ilmenite-type nickel titanium oxide, uniaxial [0001] strain of -1% | r2SCAN | atomic volume 10.0 Å³ per atom; vs observed: unstrained NiTiO3 (R-3): volume = 10.11 Å³/atom (diffraction)
Ba4B2ON4 (space group Cmce), carbon substituting for nitrogen | r2SCAN with HSE06 band edges | zero-phonon line for electron capture in charge state 0 2.30 eV | avg. phonon energy (e⁻ capture at q = 0) 72 meV | luminescence band maximum for radiative capture of an electron by the defect with charge 0 1.63 eV
BaAu4Bi (space group F-43m) | r2SCAN | interband ε_2 at 3 eV 9.0 | interband ε_2 at 5 eV 6.2
Y2Cu6Al (space group P-3m1) | PET-OMat-S (machine-learned potential) | ΔE_f -0.25 eV/atom